DFT results

KCuCrCl6 [C2, monoclinic]
functional: r2SCAN+U+rVV10 shifted to the HSE06 gap
n_∞: 1.79
electronic dielectric constant: 3.21
index of refraction n for 589 nm light: 1.84
long-wavelength birefringence: 0.126
birefringence Δn at 589 nm: 0.159
Abbe number V_d: 19

Ba3V2O8 [R-3m, rhombohedral], P = 8 GPa
functional: r2SCAN meta-GGA
remark: without LO-TO splitting
ω_max(Γ): 903 cm^-1

NbPd5Zn4 [P4/mmm, tetragonal]
functional: r2SCAN meta-GGA
reflectance (λ = 450 nm): 52 %
reflectance (λ = 550 nm): 60 %
reflectance (λ = 633 nm): 65 %
reflectance (λ = 650 nm): 66 %

CsReCl6 [C2/c, monoclinic]
functional: r2SCAN+rVV10
n(Cs 5p) per atom summed over filled states: 6.0
E_F-referenced center of mass of the occupied Cs 5p partial DOS: -6.89 eV
n(Re 5d) per atom summed over filled states: 4.8
E_F-referenced center of mass of the occupied Re 5d partial DOS: -3.82 eV
n(Cl 3p) per atom summed over filled states: 5.3
E_F-referenced center of mass of the occupied Cl 3p partial DOS: -2.77 eV

amorphous hafnium-oxygen (33.3 at.% Hf and 66.7 at.% O), substitutional chromium impurity at the hafnium site
functional: HSE06 hybrid DFT
remark: this method missed its lab check; a learned potential made the glass; often inside a band
σ[ε_vert(0→+1) − E_VBM] over sites: 0.36 eV

TiMnSi4 [F222]
functional: r2SCAN meta-GGA
bulk modulus B: 134 GPa

CaLa3Al8 [P3m1]
functional: DFT (PBEsol)
volume per atom: 22 Å^3/atom

BaYAgSe3 [Cmcm, orthorhombic]
functional: r2SCAN meta-GGA
lowest zone-center optical phonon frequency (negative if imaginary): 46.44 cm^-1
isotropic average of the lattice thermal conductivity tensor at room temperature: 1.487 W m⁻¹ K⁻¹
Tr(κ_L)/3 at room temperature with zero isotopic mass variance: 1.495 W m⁻¹ K⁻¹

ordered Mo2Si0.5Ge0.5 [I422, tetragonal]
functional: DFT-LDA
volume per atom: 14 Å^3/atom

La3YN4 [P2/c, monoclinic]
functional: r2SCAN meta-GGA
mean atoms-in-molecules (AIM) basin volume for La: 19.6 Å³
mean atoms-in-molecules (AIM) basin volume for Y: 14.0 Å³
mean atoms-in-molecules (AIM) basin volume for N: 17.1 Å³

CuAlTeSe [Cc]
functional: r2SCAN+rVV10
maximum acousto-optical figure of merit n⁶p²/(ρv³) for longitudinal sound waves: 10.13 10⁻¹⁵ s³/kg
Brillouin figure (n⁷p²/ρv)_max: 177.3 10⁻⁹ m² s/kg
mean refractive index change per unit pressure: -1.44 10⁻³ per GPa
maximum stress-optic coefficient: 36.6 per TPa

Y3PdCu2 [P4/mmm, tetragonal]
functional: HSE06 hybrid DFT
remark: without LO-TO splitting
ω_max(Γ): 164 cm^-1

Y2IrAl4Ge2 [I4/mmm, tetragonal]
functional: r2SCAN meta-GGA
electron–phonon coupling constant λ: 0.23
Σλ_ν/λ for the three lowest phonon branches (ν = 1–3): 17 %
superconducting T_c: 0.00 K
superconducting critical temperature T_c (anisotropic calculation): 0.00 K
electronic specific heat coefficient γ including electron-phonon enhancement: 5.6 mJ/(K² mol of formula units)
spin-summed Fermi-level DOS: 0.22 per eV per atom

Ru2Al3 [I4/mmm], at 5 GPa
functional: r2SCAN meta-GGA
volume per atom: 13 Å^3/atom

ZnTeO4 [P2/c]
functional: r2SCAN meta-GGA
vibrational contribution to the free energy at 50 K: 71 meV/atom
vibrational contribution to the free energy at 100 K: 69 meV/atom
vibrational contribution to the free energy at 200 K: 61 meV/atom
vibrational contribution to the free energy at 298 K: 46 meV/atom
vibrational contribution to the free energy at 600 K: -36 meV/atom
vibrational contribution to the free energy at 1000 K: -200 meV/atom

Zr4InBi [Cmmm], +2% biaxial strain in the (100) plane
functional: r2SCAN meta-GGA
a: 5.226 Å
length of lattice vector b: 10.05 Å
c lattice constant: 5.398 Å
density: 8.068 g/cc
avg. NN distance r_NN: 3.089 Å
d_min(Zr–first shell): 3.084 Å

Tl4As3Bi [Amm2, orthorhombic]
functional: DFT (PBEsol)
lowest zone-center optical phonon frequency (negative if imaginary): 10.45 cm^-1

Fr4NpO5 [I4]
functional: r2SCAN+rVV10
enthalpy of formation: -2.2 eV per atom

NaLi2TiF8 [P2/m, monoclinic]
functional: HSE06 hybrid DFT
highest F on-site moment magnitude within atom-centered spheres: 0.48 μB

MnH2P2O7 [C2/c, monoclinic]
functional: HSE06 hybrid DFT
computed minimum direct energy gap: 5.82 eV

rock-salt HfN [Fm-3m, cubic]
functional: MS-PBEl
density of states within about 0.2 eV of the Fermi energy: 0.296 states/eV per atom
average Fermi velocity: 11.11 10⁵ m/s
direction-averaged ω_p: 9.390 eV
ρ_0λ averaged over transport directions: 6.460 10⁻¹⁶ Ω m²
experimental value: HfN (Fm-3m): plasma energy = 8.09 eV (film, 295 K, Drude-Lorentz fit to published optical spectra)

TaWCN [P3m1, trigonal]
functional: r2SCAN meta-GGA
volume per atom: 11 Å^3/atom

CaMgGe [Pnma, orthorhombic], (100) facet, 18.5 Å thick layer
functional: HSE03+SOC
surface ionization potential: 2.2 eV

Ba2Ag3Ga4Sn [P-4m2]
functional: r2SCAN meta-GGA
volume per atom: 24 Å^3/atom